Simulation summary

AgCu2PS4 in Pmn2_1 / ωB97X / calculated largest energy gap near the Fermi level 7.264 eV / calculated gap between the highest occupied and lowest unoccupied levels 7.264 eV
Ga6P5Sb in Cm, Pb substituting for Ga (site 1 of 4), 1 in 18 / r2SCAN+rVV10 / calculated largest energy gap near the Fermi level 0.664 eV / calculated gap between the highest occupied and lowest unoccupied levels 0.000 eV
Rb2VMnF6 in Fm-3m, Zr-for-vanadium substitution, sublattice concentration 1/4 / DSH / calculated largest energy gap near the Fermi level 3.695 eV / M_tot per cell 9 μ_B / largest on-site spin moment 4.713 μ_B
rhombohedral LaGaO3 in R-3c, Hg substituting for Ga, 1 in 6 / DD-RSH-CAM / calculated largest energy gap near the Fermi level 3.590 eV / calculated gap between the highest occupied and lowest unoccupied levels 0.000 eV / M_tot per cell 1 μ_B / largest on-site spin moment 0.143 μ_B; vs expt.: undoped LaGaO3 (Pnma): band gap = 4.4 eV
Al2O3 in P63/mmc / vdW-DF-C09 / calculated largest energy gap near the Fermi level 4.482 eV / calculated gap between the highest occupied and lowest unoccupied levels 4.482 eV; vs expt.: Al2O3 (hR10, R-3c): band gap = 8.7 eV (ceramic, >99% purity)
ordered Cd0.6Hg0.4Se in Cm / LC-ωPBE / calculated largest energy gap near the Fermi level 5.326 eV / calculated gap between the highest occupied and lowest unoccupied levels 5.326 eV
MgCr3VS8 in R3m, Ti-for-Cr substitution, sublattice concentration 1/6 / HSE06 / calculated largest energy gap near the Fermi level 1.006 eV / calculated gap between the highest occupied and lowest unoccupied levels 1.006 eV / M_tot per cell 16 μ_B / largest on-site spin moment 3.031 μ_B
Cs2AuMnBr6 in I4/mmm / r2SCAN+rVV10 / calculated largest energy gap near the Fermi level 0.542 eV / calculated gap between the highest occupied and lowest unoccupied levels 0.403 eV
ordered In0.4Al0.6P0.4Sb0.6 in Cm, neutral O at an interstitial site, 30 atoms per supercell / HSE06 / calculated largest energy gap near the Fermi level 0.526 eV / calculated gap between the highest occupied and lowest unoccupied levels 0.526 eV
stishovite (silicon(IV) oxide), vanadium-for-Si substitution, sublattice concentration 1/16 / HSE06 / calculated largest energy gap near the Fermi level 3.291 eV / calculated gap between the highest occupied and lowest unoccupied levels 3.291 eV / M_tot per cell 1 μ_B / largest on-site spin moment 0.856 μ_B; vs expt.: undoped SiO2 (P42/mnm): optical gap = 8.75 eV (single crystal, 290 K, optical absorption threshold)
Sc6InN7 in I4/mmm, O-for-N substitution (site 2 of 4), with 7.14% oxygen / r2SCAN / calculated largest energy gap near the Fermi level 0.437 eV / calculated gap between the highest occupied and lowest unoccupied levels 0.000 eV
platinous sulfide in P4_2/m, Al-for-Pt substitution (site 3 of 3), sublattice concentration 1/16 / HSE06 / calculated largest energy gap near the Fermi level 1.124 eV / calculated gap between the highest occupied and lowest unoccupied levels 0.000 eV; vs expt.: undoped PtS (P42/mmc): optical gap = 0.8 eV (300 K, direct)
Ga2AlN3 in Pm, In-for-Al substitution (site 2 of 2), sublattice concentration 1/8 / r2SCAN+rVV10 / calculated largest energy gap near the Fermi level 2.648 eV / calculated gap between the highest occupied and lowest unoccupied levels 2.648 eV; vs expt.: Ga2AlN3 (alloy, P63mc): band gap = 4.09 eV (film, photoluminescence peak)
ordered Cd0.125Zn0.875S0.75Se0.25 in P3m1, neutral S on the Se site (site 2 of 2), 48 atoms per supercell / DD-r2SCANH / calculated largest energy gap near the Fermi level 3.043 eV / calculated gap between the highest occupied and lowest unoccupied levels 3.043 eV
Na2SnF6 in P-31m, Mg substituting for Na, 1 in 6 / HSE06 / calculated largest energy gap near the Fermi level 6.547 eV / calculated gap between the highest occupied and lowest unoccupied levels 0.000 eV
ordered Rb0.5Na0.5MgBi in P4mm, Be-for-Mg substitution, sublattice concentration 1/8 / PBEsol0 / calculated largest energy gap near the Fermi level 1.172 eV / calculated gap between the highest occupied and lowest unoccupied levels 1.172 eV
ordered Mg0.5Cd0.5Te in Pmc2_1, Se-for-Te substitution (site 1 of 2), with 12.5% selenium / SOGGA11-X / calculated largest energy gap near the Fermi level 3.795 eV / calculated gap between the highest occupied and lowest unoccupied levels 3.795 eV
RbCdCrCl6 in P312 / r2SCAN+rVV10 / calculated largest energy gap near the Fermi level 2.768 eV / calculated gap between the highest occupied and lowest unoccupied levels 2.768 eV
chalcopyrite CuGaS2 in I-42d, In substituting for Ga, 1 in 8 / WC / calculated largest energy gap near the Fermi level 0.864 eV / calculated gap between the highest occupied and lowest unoccupied levels 0.864 eV; vs expt.: undoped CuGaS2 (chalcopyrite, I-42d): band gap = 2.43 eV (direct)
Na2CdSnCl6 in R3, neutral Cd on the Na site (site 2 of 2), 30 atoms per supercell / PBEsol / calculated largest energy gap near the Fermi level 1.839 eV / calculated gap between the highest occupied and lowest unoccupied levels 0.211 eV
In6GaN7 in I-4m2, Al-for-In substitution (site 3 of 3), with 8.33% aluminum / HSE06 / calculated largest energy gap near the Fermi level 0.987 eV / calculated gap between the highest occupied and lowest unoccupied levels 0.987 eV
KB2SbO6 in R-3, Ti-for-Sb substitution, sublattice concentration 1/4 / r2SCAN+D3(BJ)-ATM / calculated largest energy gap near the Fermi level 3.546 eV / calculated gap between the highest occupied and lowest unoccupied levels 0.100 eV
KB3S5 in P1 / HSE06 / calculated largest energy gap near the Fermi level 3.623 eV / calculated gap between the highest occupied and lowest unoccupied levels 3.623 eV
Sn2TiO4 in P4_2/mbc, Ge-for-Ti substitution, sublattice concentration 1/4 / DD-RSH-CAM / calculated largest energy gap near the Fermi level 2.382 eV / calculated gap between the highest occupied and lowest unoccupied levels 2.382 eV; vs expt.: undoped Sn2TiO4 (P42/mbc): band gap = 1.5 eV (powder, surface photovoltage spectroscopy)
SrGe2I6, neutral I vacancy (next to 1 Ge and 2 Sr) in a sheet, 27-atom cell / HSE06 (remark: doubtful) / calculated largest energy gap near the Fermi level 1.509 eV
LiTCB in P-43m / DD-r2SCANH / calculated largest energy gap near the Fermi level 10.87 eV / calculated gap between the highest occupied and lowest unoccupied levels 10.87 eV
In2GaAl3Sb6 in Pm, Si-for-Sb substitution (site 4 of 6), sublattice concentration 1/24 / HSE06 / calculated largest energy gap near the Fermi level 1.028 eV / calculated gap between the highest occupied and lowest unoccupied levels 0.000 eV
ordered WS1.5Se0.5 in Imm2, neutral missing Se atom, 24 atoms per supercell / GAM / calculated largest energy gap near the Fermi level 0.637 eV / calculated gap between the highest occupied and lowest unoccupied levels 0.637 eV
Ca2VO3 in C2/m, Zr-for-vanadium substitution, sublattice concentration 1/8 / HSE06 / calculated largest energy gap near the Fermi level 1.128 eV / calculated gap between the highest occupied and lowest unoccupied levels 0.955 eV / M_tot per cell 1 μ_B / largest on-site spin moment 2.399 μ_B
2H-MoTe2 in P63/mmc / HSE06 / calculated largest energy gap near the Fermi level 1.189 eV / calculated gap between the highest occupied and lowest unoccupied levels 1.189 eV; vs expt.: band gap = 1.0 eV (2H, bulk, indirect)
ordered Ge0.9Si0.1 in Cm, Ga-for-Ge substitution (site 4 of 9), sublattice concentration 1/45 / r2SCAN / calculated largest energy gap near the Fermi level 0.514 eV / calculated gap between the highest occupied and lowest unoccupied levels 0.000 eV
ordered HfS0.75Se1.25 in Pm / HSE06+D3(BJ) / calculated largest energy gap near the Fermi level 1.242 eV / calculated gap between the highest occupied and lowest unoccupied levels 1.242 eV